DFT results

With DFT-PBEsol, we obtain for Cd₂Mg₂STe₃ [Cm, #8] ((001) biaxial strain, ε∥ = -3.6%, ε⊥ = 0) (remark: doubtful) a direction-averaged optical dielectric constant of 6.639 and a directionally averaged long-wavelength refractive index of 2.577.
With DFT-r2SCAN, we obtain for Sn₄RuNi₃La₂ [P4̄m2, #115] a density of states at the Fermi energy of 0.54 per eV per atom.
With r²SCAN + SOC, we obtain for calcite-type CrBO₃ a spin magnetisation of 0.81 T.
With DFT-r2SCAN, we obtain for YCa₃NP₂ [Immm, #71] an E_f of -1.5 eV atom⁻¹.
Calculations on SnAgF₆ [P1̄, #2] with DFT-r2SCAN yield an elastic modulus c44 of 22.0 GPa, an elastic modulus c55 of 28.7 GPa, an elastic modulus c66 of 14.9 GPa, an elastic modulus c14 of 12.6 GPa, an elastic modulus c15 of -4.3 GPa and an elastic modulus c16 of 4.1 GPa.
Calculations on FeRe₇ [Fm3̄m, #225] with LDA (VWN) yield a magnetic moment per atom of 0.0 μB per atom.
With DFT-r2SCAN, we obtain for Al₁₂Mg₁₆Y [I4̄3m, #217] a volume of 20 Å³ per atom.
With DFT-HSE06, we obtain for SiTe₂O₈ [P2, #3] a computed energy gap of 3.2 eV.
Calculations on Rh₂ZnMgN₂ [P4/mmm, #123] with HSE12s yield a C33 of 597.1 GPa, a C44 of 59.71 GPa, a ν_VRH of 0.319, a longitudinal sound speed in the polycrystalline material of 5.949 km/s, an isotropic aggregate VS of 3.070 km/s and a Debye temperature (elastic) of 449.4 K.
With PET-OMat-S (machine-learned potential), we obtain for rhombohedral TiBaO₃ (uniaxial [112̄0] strain of +1.5%) a volume of 14 Å³ per atom. Measurements on unstrained TiBaO3 (R3m) find a volume of 12.83 Å³/atom (diffraction).
With r²SCAN+rVV10, we obtain for BiGaLa₄N [Cmcm, #63] an electric field gradient (EFG) Vzz at gallium nuclei of -3.61 ×10²¹ V/m², a quadrupole asymmetry parameter for gallium of 0.21, a magnitude of the Ga quadrupole coupling constant of 14.9 MHz, a position of the highest-frequency peak in the gallium NQR spectrum of 7.51 MHz, an electric field gradient (EFG) Vzz at bismuth nuclei of 14.4 ×10²¹ V/m² and a quadrupole asymmetry parameter for bismuth of 0.68.
With r²SCAN+rVV10, we obtain for GdFeO3-type ZrBaS₃ (calculated at 300 K) a lattice thermal conductivity of 2.0 W/(m·K), a lattice contribution to thermal conductivity in the isotopically pure limit of 2.0 W/(m·K), a lattice thermal conductivity at a crystallite size of 100 nm of 1.7 W/(m·K), a thermal diffusivity of the lattice of 1.3 mm²/s, a constant-volume heat capacity of 1.55 MJ/(m³ K) and an anharmonic linewidth/frequency (heat-capacity-weighted, %) of 4.4. When ZrBaS3 (Pnma) is measured, the thermal conductivity is 1.55 W/(m K) (295 K, time-domain thermoreflectance).
Calculations on Cu₈CaAs₄ [I4/m, #87] with DFT-r2SCAN yield a density of states at the Fermi energy of 0.30 per eV per atom.
Calculations on Ga₂Mg₃Sr [Immm, #71] with DFT-r2SCAN yield a perceptual lightness L* of 82, a color coordinate a* of 1, a yellowness (b*) of -3 and a chroma in the CIE L*a*b* colour space of 3.
Calculations on the HfSiS/single-layer InSe contact with r²SCAN+rVV10 yield an unrelaxed work of separation W_sep of 0.288 J/m2, an interlayer distance of 3.124 Å, a contact work function of 4.750 eV and a vacuum level shift on adding the 2D layer of -0.028 eV.
Calculations on FeCoScGe₂ [I4̄m2, #119] (-1.5% equibiaxial strain in (001)) with DFT-PBEsol yield a softest optical mode frequency at q = 0 (negative if unstable) of 142.2 1/cm.
Calculations on HfF4 [C2/c] with DFT-r2SCAN yield a volume of 12 Å³ per atom. Experimentally, it has a volume of 11.89 Å³/atom (diffraction).
With DFT-r2SCAN, we obtain for SrCaPdSi3 [Fmmm] a bulk modulus K of 72 GPa.
With r²SCAN+U, we obtain for alpha-V₂CoO₆ [C2/m, #12] (calculated at 300 K) a median group velocity of heat-carrying phonons along the direction of highest thermal conductivity of 3.1 km/s and a median lifetime of the phonons responsible for heat conduction along the easiest heat-flow direction of 1.5 ps.
Calculations on ZnKRb₂Cl₅ [I4/mcm, #140] with DFT-HSE06 yield a computed min. direct gap of 5.78 eV and a computed SOC-corrected band gap of 5.72 eV.
Calculations on ZrMgS₃ [P2₁/m, #11] with DFT-r2SCAN yield an energy above the hull (EAH) of 46 meV per atom, a crystal binding energy relative to isolated atoms of 4.95 eV atom⁻¹ and a density of 3.27 g/cm3.
Calculations on RbTlSnSe3 [C2/m] with r²SCAN+rVV10 yield an E_f of -0.7 eV atom⁻¹.
With DFT-r2SCAN, we obtain for AlScTeO₆ [P3̄1c, #163] (calculated at 300 K) a lattice thermal conductivity of 13 W/(m·K), a lattice contribution to thermal conductivity in the isotopically pure limit of 13 W/(m·K), a lattice thermal conductivity at a crystallite size of 100 nm of 8.1 W/(m·K), a thermal diffusivity of the lattice of 4.9 mm²/s, a constant-volume heat capacity of 2.66 MJ/(m³ K) and an anharmonic linewidth/frequency (heat-capacity-weighted, %) of 0.86.
Calculations on Cr₃B₂(201) [P4/mbm, #127] (NSP calculation) with DFT-r2SCAN yield a work function of 5.0 eV.
With DFT-PBEsol, we obtain for Pt₃NbTa [Cmcm, #63] a softest optical mode frequency at q = 0 (negative if unstable) of 70.03 1/cm.
With r²SCAN+rVV10, we obtain for N₂TeSe₂ [C2/m, #12] a volume of 26 Å³ per atom.
With DFT-r2SCAN, we obtain for pyrochlore Pt₂Y₂O₇ a density-of-states mass of conduction electrons of 2.0 m_e, a conduction-band effective DOS at 300 K of 7e+19 cm⁻³, an energy offset of the second conduction band from the first of 0.00 eV, an effective mass of a hole (m*h) of 1.8 m_e, a mh* (DOS) of 5.9 m_e and a Nv at 300 K of 3.6e+20 cm⁻³.
With BEEF-vdW, we obtain for IrLaO₄(001) [P2₁/c, #14] (7.4 Å thick film) a near-Fermi-level density of states (DOS, window half-width ≈ 0.2 eV) of 0.608 states/eV per atom.
Calculations on PbCs₂ICl₃ [I4mm, #107] with r²SCAN+rVV10 yield an average Bader volume of Cs of 41.3 Å³, an average Bader volume of Pb of 23.1 Å³, an average Bader volume of I of 59.2 Å³ and an average Bader volume of Cl of 36.1 Å³.
Calculations on electron carriers in GaNaH₃BP₂O₁₀ [C2/c, #15] with r²SCAN + SOC yield a maximum PF/τ at 300 K of 3.0 ×10¹⁰ W/(m K² s), a maximum PF/τ at 600 K of 8.4 ×10¹⁰ W/(m K² s) and a maximum PF/τ at 900 K of 16 ×10¹⁰ W/(m K² s).
Calculations on La₃Al/a-Al₂O₃ with r²SCAN with HSE06 band edges (remark: a learned potential made the glass; doubtful) yield a p-type Schottky barrier of 5.00 eV.
With DFT-PBEsol, we obtain for neutral v_{Te} (6-fold site) in a sheet of Bi₂Sb₂S₃Te₃ (calculated in a cell of 20 atoms) an E_vac − E_CBM of 4.7 eV.